Formula; Symmetry; System; Functional; Remark; Result; experiment
chalcopyrite GaAs0.5P0.5; -; antisite phosphorus on the gallium sublattice; DD-RSH-CAM; -; "charge-state transition level (+2/+1) referenced to the VBM 0.91 eV; charge-state transition level (+2/+1) under the CBM 1.22 eV; charge-state transition level (+1/0) referenced to the VBM 1.09 eV; donor ionization energy (+1/0) 1.04 eV; acceptor ionization energy (0/-1) 1.82 eV; charge-state transition level (0/-1) under the CBM 0.31 eV"; -
Au2B2SeS3; C2, No. 5; free holes; r2SCAN + spin-orbit coupling; -; peak τ-scaled power factor σS²/τ at 300 K under the constraint abs(S) ≥ 100 μV K⁻¹ 4.0 ×10¹⁰ W/(m K² s); -
Ca3SiO(001)/ZrSe2(0001), coincidence cell 2; -; -; r2SCAN+rVV10; -; "interfacial work of separation 1.12 J/m²; shortest interfacial contact distance 2.81 Å"; -
C20H12N4S4; C2/c, No. 15; external pressure of 3 GPa; r2SCAN+D3(BJ); -; theoretical E_gap 1.31 eV; -
ZrIrAl5; P4/mmm; -; r²SCAN; -; "shear modulus G 79.1 GPa; Young's modulus 197 GPa; Poisson ratio 0.24; ρ 5.84 g/cc; B 127 GPa; universal anisotropy index (5G_V/G_R + K_V/K_R − 6) 0.14"; -
cubic spinel CdCr2O4; -; -; BEEF-vdW; in its own antiferromagnetic order; magnetic moment per atom 0.00 Bohr magnetons per atom; -
TaNiGa; F-43m, No. 216; -; r²SCAN; -; "shear modulus G 102 GPa; Young's modulus 257 GPa; Poisson ratio 0.27; ρ 11.1 g/cc; B 183 GPa; universal anisotropy index (5G_V/G_R + K_V/K_R − 6) 0.03"; -
CuInS2; Pmc21, No. 26; -; r²SCAN; -; volume per atom 21.2 Å3/atom; CuInS2 (I-42d): volume = 21.22 Å³/atom (diffraction)
In3Al2P2As3; R3m, No. 160; -; PBEsol; -; lowest ω_opt(Γ) (< 0 if imaginary) 34.62 cm^-1; -
CuTaTe2; P21/m, No. 11; -; r²SCAN; -; "zz component of the Cu electric-field-gradient tensor in its principal axis system 2.06 ×10²¹ V/m²; copper electric field gradient (EFG) asymmetry parameter 0.49; modulus of the copper nuclear quadrupole coupling e²Qq/h 10.9 MHz; Cu NQR frequency ν_NQR (highest line) 5.68 MHz; zz component of the Ta electric-field-gradient tensor in its principal axis system -5.81 ×10²¹ V/m²; tantalum electric field gradient (EFG) asymmetry parameter 0.78"; -
InS2BrO8; C2/m, No. 12; -; r²SCAN; -; "E_hull 48 meV atom⁻¹; cohesive energy 3.97 eV atom⁻¹; ρ 3.26 g/cc"; -
Ce2OBr3; C2/m, No. 12; -; r2SCAN+rVV10; -; magnetic moment per atom 0.17 Bohr magnetons per atom; -